Q: What does r2SCAN+rVV10 give for TlSr2LaS4 (thallium strontium lanthanum sulfide) (P2/m)?
A: The volume is 27.7 Å³ per atom.

Task: estimate the MACE-MPA-0 (machine-learned potential) result for ordered Hf0.5Zr0.5RuSb (P-4m2) (uniaxially strained by -1.2% along [110]).
Answer: volume 21.0 Å³ per atom

Q: What does r2SCAN meta-GGA give for MnZnP7 (manganese zinc phosphide) (P1)?
A: The volume is 15.7 Å³ per atom.

Q: What does r2SCAN meta-GGA give for a configurationally random alloy of Ba2Sn0.5Zr0.5O4 (I4/mmm)?
A: The volume is 16.7 Å³ per atom.

Q: What does r2SCAN meta-GGA give for ordered Sn0.375Si0.125Ge0.5 (Pmm2) (at a pressure of 6 GPa)?
A: The volume is 24.7 Å³ per atom.

Task: estimate the r2SCAN meta-GGA result for the Nb-Co-Au-Zn compound NbCoAuZn (P4mm).
Answer: volume 14.8 Å³ per atom

Q: What does r2SCAN+D3(BJ)-ATM+SOC give for YPd7 (Fm-3m)?
A: The volume is 15.8 Å³ per atom.

Task: estimate the DFT (PBEsol) result for MgMn2GeO6 (R3) (remark: not the ground state).
Answer: volume 9.9 Å³ per atom

Q: What does r2SCAN meta-GGA give for Ba3NiSb2O9 (P6_3/mmc)?
A: The volume is 14.2 Å³ per atom.
Experimentally, Ba3NiSb2O9 (P63mc) has a volume of 14.15 Å³/atom (diffraction).

Q: What does r2SCAN+rVV10 give for ordered Sc0.5Ga0.5N (R-3m)?
A: The volume is 10.4 Å³ per atom.

Q: What does r2SCAN meta-GGA give for the Ti-Ru-Cu compound Ti2RuCu (P4/mmm)?
A: The volume is 14.3 Å³ per atom.

Task: estimate the r2SCAN meta-GGA result for the Fe-Co-Ni compound FeCo15Ni4 (P4/mmm).
Answer: volume 10.8 Å³ per atom

Q: What does r2SCAN meta-GGA give for chalcopyrite CuAlS2 (-1.5% equibiaxial strain in (110))?
A: The volume is 18.0 Å³ per atom.
In experiments on unstrained CuAlS2 (I-42d), the volume is 18.38 Å³/atom (diffraction).

Task: estimate the r2SCAN meta-GGA result for Ba2Pd4InSb3 (barium palladium indium antimonide) (P-4m2).
Answer: volume 24.4 Å³ per atom

Task: estimate the r2SCAN meta-GGA result for ZrRuSb (F-43m).
Answer: volume 21.0 Å³ per atom

Q: What does HSE06 hybrid DFT give for B19 MoRh (uniaxially strained by -1.2% along [010])?
A: The volume is 14.1 Å³ per atom.